Simulation summary

FeTeO3F in P2_1/c, monoclinic by r²SCAN+U and HSE06 => static relative permittivity 13
MgGeSb2 in I-42d, tetragonal by r²SCAN and r²SCAN+rVV10 => static relative permittivity 14
ScNaSeTe in I2_12_12_1, orthorhombic by PBEsol => static relative permittivity 12
c-In2O3, (001) in-plane biaxial strain of +2.4% by r2SCAN => static relative permittivity 11
Y2Te3 in C2/m, monoclinic by r²SCAN and r²SCAN+rVV10 => static relative permittivity 17
Rb2S2 in P-62m, hexagonal by r²SCAN and r²SCAN+rVV10 => static relative permittivity 5
K2MnS2 in Ibam by r²SCAN+rVV10 and HSE06 => static relative permittivity 7
M-type TaLuO4, uniaxial strain ε = -0.5% along [001] by r2SCAN => static relative permittivity 19; vs experimental value: unstrained TaLuO4 (M'-type fergusonite, P2/a, P2/c): static permittivity = 16.2 (ceramic, 300 K, infrared reflectivity fit)
In2C3N6 in R-3c, rhombohedral by r2SCAN => static relative permittivity 9
PdAgF6 in P-1, triclinic by r²SCAN and HSE06 => static relative permittivity 6
MoMn2P12 in C2/c by r2SCAN => static relative permittivity 26
Hg2SiGeO6 in R-3, rhombohedral by PBEsol (remark: doubtful) => static relative permittivity 25
SnMg2SiN4 in I-4, tetragonal, (001) in-plane biaxial strain of -3% by PBEsol => static relative permittivity 9
SrSb2O4 in C2/m, monoclinic by r²SCAN and r²SCAN+rVV10 => static relative permittivity 16
BaAg2ZnF8 in P-1 by r²SCAN and HSE06 => static relative permittivity 7
BeZnTe2 in Pmc21 by PBEsol => static relative permittivity 10